With HSE06 hybrid DFT, we obtain for Au2SiSe3 in #9 a calculated minimum direct band gap of 2.043 eV.

Calculations on MgK2SnS4 in P-42m with r2SCAN meta-GGA yield a calculated minimum direct band gap of 1.979 eV.

Calculations on AlInN2 in P3m1 with LDA (VWN) yield a calculated minimum direct band gap of 0.994 eV. Experiment gives Al0.5In0.5N (alloy, wurtzite, P63mc) an optical gap of 2.56 eV (film, sputtered on sapphire, degenerate n-type 10^20-10^21 cm-3, Burstein-Moss shifted).

With HLE17, we obtain for HgBr in #139 (keeping the HgCl lattice) a calculated minimum direct band gap of 2.766 eV.

With HSE06 hybrid DFT, we obtain for a two-dimensional crystal of In2PbF4 in #139 (1 monolayer) a calculated minimum direct band gap of 3.764 eV.

With HSE06 hybrid DFT, we obtain for wurtzite BeS in #186 (+1.5% equibiaxial strain in (11-20)) a calculated minimum direct band gap of 6.137 eV.

With HSE06 hybrid DFT, we obtain for AlB2N3 in #186 a calculated minimum direct band gap of 6.645 eV and a median of the optical transition energies of 12.10 eV.

Calculations on In2GaAl3N6 in #156 with HSE06 hybrid DFT yield a calculated minimum direct band gap of 1.897 eV.

Calculations on Hg3S2Te in #186 (keeping the Cd3S2Te lattice) with ωB97X yield a calculated minimum direct band gap of 3.485 eV.

Calculations on a sheet of Al3B5N5P3 in Cm (2 layers) with HSE06+D3(BJ) (remark: doubtful: the cell may not be fully relaxed) yield a calculated minimum direct band gap of 2.817 eV.

Calculations on K3BP2 in #15 with DD-RSH-CAM yield a calculated minimum direct band gap of 3.353 eV.

Calculations on ordered In0.8Al0.2P0.6Sb0.4 in #44 with HSE06 hybrid DFT yield a calculated minimum direct band gap of 0.716 eV and a hole eff. mass (directional harmonic avg.) of 0.148 m0.

With r2SCAN meta-GGA, we obtain for Cd2Sc2O5 in #160 a calculated minimum direct band gap of 2.082 eV.

Calculations on zircon-type LuPO4 in I41/amd (at 4 GPa) with DD-RSH-CAM+SOC yield a calculated minimum direct band gap of 10.39 eV. As measured, LuPO4 (I41/amd) at ambient pressure has a band gap of 8.27 eV (approximate value).

Calculations on BaGa2Se2Te2 in Cccm with r2SCAN meta-GGA yield a calculated minimum direct band gap of 1.472 eV.

With SG4, we obtain for Li3PO4 in #164 a calculated minimum direct band gap of 5.741 eV. In experiments on Li3PO4 (Pnma), the optical gap is 8.16 eV (single crystal, 293 K, optical absorption edge at K = 100 cm-1).